{"formula": "SnCdPb2Te4", "sg": "R3m, No. 160", "xc": "HSE", "atomic volume [A^3/atom]": 32.2}
{"formula": "Rb3AuPb4", "sg": "Pmmn", "xc": "r2SCAN+rVV10", "bulk modulus [GPa]": 16}
{"formula": "Fr2InBr5", "sg": "I4mm", "xc": "r2SCAN+rVV10", "density of states effective mass for electrons [m_0]": 0.49, "N_c at 300 K [cm^-3]": 8.7e+18, "energy of the next conduction band above the lowest one [eV]": 1.81, "m_h* [m_0]": 2.8, "effective hole mass for density of states calculations [m_0]": 4.7, "effective valence band density of states (300 K) [cm^-3]": 2.6e+20}
{"formula": "Al2Zn2Ca", "sg": "P4/nmm, No. 129", "xc": "r²SCAN", "N_3d(E_F) of Ca in states/(eV·Ca atom)": 0.37, "N_3d(E_F) of Zn in states/(eV·Zn atom)": 0.013, "N_3p(E_F) of Al in states/(eV·Al atom)": 0.48}
{"formula": "K2NiF4-type Ca2SiO4", "sg": "I4/mmm", "case": "self-trapped hole", "xc": "r²SCAN", "self-trapping energy [eV]": 0.42, "trap level above the valence band edge [eV]": 1.40, "distortion energy E_dist [eV]": 0.98, "activation energy for hopping [eV]": 0.17}
{"formula": "In2MnZnO6", "sg": "R3, No. 146", "xc": "r2SCAN+U", "distance between the nearest manganese and oxygen atoms [Å]": 1.90, "distance between the nearest zinc and oxygen atoms [Å]": 2.00, "distance between the nearest indium and oxygen atoms [Å]": 2.11}
{"formula": "In2Te", "sg": "P-3m1", "xc": "BEEF-vdW", "heat of formation [eV per atom]": -0.24, "measured": "In2Te (phase not stated): formation enthalpy -19 kcal/mol (298 K)"}
{"formula": "SbAsO4", "sg": "P21/m, No. 11", "case": "V_{O}× defect, Wyckoff position 4f at (0.18, 0.56, 0.22), in the O-rich limit", "xc": "r2SCAN+rVV10", "E_form [eV]": 1.85}
{"formula": "Sb2AsSe2", "sg": "C2/m", "case": "at 300 K", "xc": "r2SCAN+rVV10", "median group velocity of heat-carrying phonons along the direction of highest thermal conductivity [km/s]": 1.5, "median lifetime of phonons carrying heat along the best-conducting direction [ps]": 9.9}
{"formula": "Ga3AgCa3Ge2", "sg": "P-62m, No. 189", "xc": "r²SCAN", "Fermi-level density of states [per eV per atom]": 0.19}
{"formula": "amorphous Te0.5Ge0.45Se0.05", "xc": "r2SCAN+rVV10", "remark": "a learned potential made the glass", "mass density ρ_m [g/cm^3]": 5.50}
{"formula": "alpha-stannous sulfide", "sg": "Pnma, No. 62", "xc": "ωB97X", "calculated lowest direct band-gap energy E_dir [eV]": 5.871, "measured": "smallest direct gap 1.3 eV (alpha-SnS, orthorhombic Pnma, single crystal, 300 K, spectroscopic ellipsometry)"}
{"formula": "PdPt3In4", "sg": "R3", "xc": "r²SCAN", "DOS(E_F) (with SOC) [per eV per atom]": 0.28}
{"formula": "Ba4InO", "sg": "Cmcm", "xc": "r²SCAN", "remark": "only rough, in a semimetal", "ratio of the two largest principal plasma energies (smaller/larger)": 0.91}
{"formula": "GaInMgSe4", "sg": "I-4, No. 82", "case": "temp. 300 K", "xc": "r2SCAN+rVV10", "κ_L along a [W/m-K]": 4.3, "lattice contribution to the b-axis thermal conductivity [W/m-K]": 4.3, "phonon thermal conductivity parallel to c [W/m-K]": 6.7}
{"formula": "(0001)-oriented Ir2SrO6 surface", "sg": "P-31m, No. 162", "case": "terminated by half a layer of Sr over 3 O, from the bulk band edges", "xc": "r²SCAN", "E_vac − E_CBM [eV]": 2.74}
{"formula": "Ca(SCN)2·4H2O", "sg": "P3221, No. 154", "xc": "r2SCAN+rVV10", "specific heat at constant volume at 298 K [J/(g K)]": 1.23}
{"formula": "Heusler AlCo2Ti", "case": "Ru_{Ti} defect, 1 out of 8", "xc": "PBEsol+DMFT", "max. long-lived d moment (PM state) [μ_B]": 0.498, "largest unscreened (instantaneous) d-shell local moment [μ_B]": 1.584}
{"formula": "MgBiRbTe3", "sg": "P21/m, No. 11", "xc": "r2SCAN+rVV10", "heat of formation [eV per atom]": -0.82}
{"formula": "Ag2ZnSnS4 (AZTS)", "sg": "I-42m, No. 121", "case": "(001) plane strained biaxially by +1.5%", "xc": "WC", "lowest optical-branch frequency at the BZ center (negative for an imaginary mode) [cm-1]": 37.02}
{"formula": "ZnLa2O4", "sg": "C2/m, No. 12", "case": "La 3d XPS peak, reference: fcc lanthanum, in space group 225", "xc": "r²SCAN", "initial-state term of the binding energy shift ΔE_B [eV]": -3.80}
{"formula": "Au5Mg", "sg": "C2/m, No. 12", "xc": "r²SCAN", "DOS(E_F) (with SOC) [per eV per atom]": 0.29}
{"formula": "wurtzite InP", "sg": "P63mc", "case": "O on P's site, in the growth that favours it most", "xc": "r2SCAN+rVV10 with HSE06 band edges", "formation energy for E_F in the middle of the band gap [eV]": 1.56}
{"formula": "AuNi3Y2Ge4", "sg": "P-4m2, No. 115", "xc": "r²SCAN", "calculated energy gap [eV]": 0.00}
{"formula": "Ga3Cu3Te4Se2", "sg": "C2, No. 5", "case": "N_{Te} defect, 4c lattice site at (0.08, 0.25, 0.56) in reduced coordinates", "xc": "DD-RSH-CAM", "E(0/1−) - E_VBM [eV]": 0.03, "E_CBM - E(0/1−) [eV]": 1.64}
{"formula": "CoMnScC2", "sg": "I-4m2, No. 119", "xc": "r²SCAN", "heat of formation [eV per atom]": -0.09}
{"formula": "Co4AgTa", "sg": "F-43m, No. 216", "xc": "GGA-PBEsol", "lowest optical-branch frequency at the BZ center (negative for an imaginary mode) [cm-1]": 137.1}
{"formula": "UCuCl5", "sg": "C2/c, No. 15", "xc": "r2SCAN+U", "magnetisation μ_0M [T]": 0.11}
{"formula": "Zn2VO9P2", "sg": "I4cm, No. 108", "xc": "r2SCAN+U", "magnetic moment per atom [Bohr magnetons per atom]": 0.00}
{"formula": "InPt4Ca2Ge3", "sg": "P-4m2, No. 115", "xc": "r²SCAN", "volume-normalized absorption cross section of a small nanosphere in water (400–700 nm) [μm²/μm³]": 29, "volume-normalized absorption cross section of a small nanosphere in water (700–1350 nm) [μm²/μm³]": 5.8}
{"formula": "Y3IrAgAuIn3", "sg": "P-6", "xc": "r²SCAN", "distance between the nearest silver and indium atoms [Å]": 2.82, "distance between the nearest gold and indium atoms [Å]": 2.90, "distance between the nearest iridium and indium atoms [Å]": 2.90, "distance between the nearest yttrium and iridium atoms [Å]": 2.93}
{"formula": "Sb2S3(101) (Pnma)/Bi2Se3O10(100) (C2/c)", "xc": "r2SCAN+rVV10", "work of separation W_sep [J/m2]": 0.322, "shortest distance across the interface [Å]": 2.68, "interface dipole (ID) [eV]": -0.716}